First-principles data

## LiGaSi (space group F-43m)
WC results
remark: doubtful: the gap is so narrow that the bands may be crossed or inverted
theoretical band gap E$_g$: 0.1 eV

## zinc-blende GaAs (space group F-43m), +2.25% shear strain between [110] and [001]
HSE06@PBE results
theoretical band gap E$_g$: 1.0 eV
experiment: unstrained GaAs (zincblende, F-43m): band gap 1.4 eV

## Na2Al2Ti3O9 (space group P-3m1), no spin
r2SCAN results
theoretical band gap E$_g$: 0.0 eV

## diamond cubic Si (space group Fd-3m)
SCC-DFTB (tight binding) results
theoretical band gap E$_g$: 1.3 eV
experiment: band gap 1.11 eV (diamond structure)

## IrAg$_3$ (space group P$\bar{6}$m2)
PBEsol results
theoretical band gap E$_g$: 0.0 eV

## KSH (space group P2$_1$/m)
GW (G0W0 from r2SCAN) results
theoretical band gap E$_g$: 6.0 eV

## wurtzite SiGe, +4.5% biaxial strain in the (0001) plane, other dimensions held
SCAN results
remark: doubtful: the gap is so narrow that the bands may be crossed or inverted
theoretical band gap E$_g$: 0.1 eV
experiment: Si0.5Ge0.5 (alloy, amorphous): optical gap 1.45 eV (film, hydrogenated a-Si,Ge:H, about 50 at.% Ge, glow discharge, Tauc plot)

## RbLiCd3S4 (space group Cm)
HSE06 results
theoretical band gap E$_g$: 2.6 eV

## Sc$_3$YO$_6$ (space group R3)
PBE results
theoretical band gap E$_g$: 4.3 eV

## Pb$_3$GeSn$_2$ (space group P3m1), at 4 GPa
optB86b-vdW results
theoretical band gap E$_g$: 0.0 eV

## AlAs
PBEsol results
theoretical band gap E$_g$: 1.3 eV
experiment: band gap 2.15 eV (300 K)

## β-HgCu$_2$I$_4$
r2SCAN+rVV10 results
theoretical band gap E$_g$: 0.9 eV
experiment: HgCu2I4 (I-42m): band gap 1.96 eV (film, optical measurement)

## Er$_3$LaS$_6$ (space group P2$_1$/m)
r2SCAN results
remark: 4f levels left out
theoretical band gap E$_g$: 1.4 eV

## Ba$_2$KNPo (space group P4/mmm)
r2SCAN+rVV10 results
theoretical band gap E$_g$: 0.0 eV

## Tl2C15F2 (space group P321)
HSE06 results
theoretical band gap E$_g$: 0.0 eV

## VO (space group P6$_3$/mmc)
HSE06 results
theoretical band gap E$_g$: 2.2 eV

## GaGeTe (space group R-3m)
vdW-DF3-opt2 results
theoretical band gap E$_g$: 0.0 eV

## TiCa$_2$GeO$_6$ (space group P2$_1$/c)
DD-r2SCANH with spin-orbit coupling results
theoretical band gap E$_g$: 4.7 eV

## IrMgLi$_2$Si (space group R3m)
r2SCAN results
theoretical band gap E$_g$: 0.0 eV

## Pt, +3% biaxial strain in the (001) plane
LDA results
theoretical band gap E$_g$: 0.0 eV
experiment: unstrained Pt (Fm-3m): band gap 0 eV (a metal, no gap)

## Nb8Ni2SnSi (space group P422)
RPBE results
theoretical band gap E$_g$: 0.0 eV

## LaSbSiO$_6$ (space group P312)
HSE06 results
theoretical band gap E$_g$: 5.8 eV

## PtGeTe (space group Pca2$_1$)
r2SCAN+rVV10 results
theoretical band gap E$_g$: 0.2 eV

## LuS$_2$ (space group P2$_1$/c)
HSE06 results
theoretical band gap E$_g$: 1.2 eV

## rock-salt AgBr
an optimally tuned hybrid with spin-orbit coupling results
theoretical band gap E$_g$: 2.8 eV
experiment: band gap 2.68 eV

## Ba$_2$PI (space group R$\bar{3}$m)
HSE06 results
theoretical band gap E$_g$: 1.9 eV

## BaZn2Sb2 (space group Pnma)
HSEsol results
theoretical band gap E$_g$: 0.3 eV

## HfSiS$_4$ (space group C2/m)
r2SCAN+rVV10 results
theoretical band gap E$_g$: 1.5 eV

## Dy$_3$WO$_9$B (space group P6$_3$)
HSE06 results
remark: 4f levels left out
theoretical band gap E$_g$: 4.9 eV

## GaN, +3% biaxial strain in the (0001) plane, other dimensions held
GW (G0W0 from PBE) results
theoretical band gap E$_g$: 2.5 eV
experiment: unstrained GaN (P63mc): band gap 3.4 eV (bulk)

## HfThCa$_2$As$_4$ (space group P2/m)
r2SCAN+rVV10 results
theoretical band gap E$_g$: 0.0 eV

## ZnCdS$_2$ (space group P$\bar{4}$m2)
HSE06 results
theoretical band gap E$_g$: 2.6 eV